Computed values

CNb (space group P6_3/mmc, #194) was studied in DFT-r2SCAN, where its energy above the convex hull equals 24 meV atom⁻¹, its cohesive energy E_c equals 7.64 eV per atom, its electronic DOS g(E_F) equals 0.37 per eV per atom, its unrenormalised electronic heat capacity coefficient equals 1.74 mJ/(mol K²) and its density equals 7.75 g/cm3. As measured, CNb (B1 (rock salt), Fm-3m) has a density of 7.78 g/cm³. As measured, CNb (Fm-3m) has a Sommerfeld coefficient of 3 mJ/(mol K²) (from the normal state's heat capacity, on a pressed powder). As measured, CNb (NaCl-type, Fm-3m) has a cohesive energy of 8.145 eV per atom.

PbS2Se2Si (space group C2, #5) was studied in DFT-PBEsol, where its min. optical phonon freq. at Γ (imag. as negative) equals 37.44 cm-1, its coefficient of linear expansion at 300 K averaged over the three principal axes equals 13.70 ×10⁻⁶ K⁻¹, its Grüneisen parameter at 300 K equals 0.361, its C_p(300 K) equals 136.14 J/(mol K) and its entropy S at T = 298.15 K equals 224.70 J/(mol K).

Within DFT-r2SCAN, L12 NbRh3 is found to have an energy above the convex hull of 7 meV atom⁻¹, a cohesive energy E_c of 6.26 eV per atom, an electronic DOS g(E_F) of 0.50 per eV per atom, an unrenormalised electronic heat capacity coefficient of 4.72 mJ/(mol K²) and a density of 11.54 g/cm3.

C3Hf8N3S2 (space group P-3m1, #164) was studied in DFT-r2SCAN, where its energy above the convex hull equals 100 meV atom⁻¹, its cohesive energy E_c equals 7.39 eV per atom, its electronic DOS g(E_F) equals 0.26 per eV per atom, its unrenormalised electronic heat capacity coefficient equals 9.9 mJ/(mol K²), its density equals 12.27 g/cm3 and its ΔH_f (incl. SOC) equals -1.512 eV per atom.

Within DFT-r2SCAN, RuTaV (space group I4mm, #107) is found to have an energy above the convex hull of 56 meV atom⁻¹, a cohesive energy E_c of 6.64 eV per atom, an electronic DOS g(E_F) of 0.63 per eV per atom, an unrenormalised electronic heat capacity coefficient of 4.47 mJ/(mol K²), a density of 12.37 g/cm3 and a ΔH_f (incl. SOC) of -0.337 eV per atom.

Within PBEsol+DMFT, AgGaTi (space group P4/nmm, #129) is found to have a Sommerfeld coefficient of 6.258 mJ/(mol K²).

SrScAg2 (space group P4/mmm) was studied in DFT-r2SCAN, where its energy above the convex hull equals 70 meV atom⁻¹, its cohesive energy E_c equals 3.10 eV per atom, its electronic DOS g(E_F) equals 0.90 per eV per atom, its unrenormalised electronic heat capacity coefficient equals 8.48 mJ/(mol K²) and its density equals 5.97 g/cm3.

Co3Ir3TaW (space group Amm2, #38) (under 10 GPa pressure) was studied in PBEsol+DMFT, where its Sommerfeld coefficient equals 18.472 mJ/(mol K²).

CuNi (space group Pm-3m, #221) was studied in PBEsol+DMFT, where its Sommerfeld coefficient equals 16.908 mJ/(mol K²).

Cu3RuSi3 (space group R3, #146) was studied in PET-MAD, harmonic, at constant volume, on a structure that the potential relaxed and DFT didn't, where its harmonic phonon heat capacity at 298 K calculated with a machine-learned potential equals 156.8 J/(mol K).

amorphous Zr66Ni34 was studied in DFT-r2SCAN (remark: a learned potential made the glass), where its vibrational entropy at 300 K equals 4.57 k_B per atom and its zero-point energy equals 25.9 meV atom⁻¹.

CoNiAl2 (space group I4/mmm) was studied in PBEsol+DMFT, where its Sommerfeld coefficient equals 7.916 mJ/(mol K²).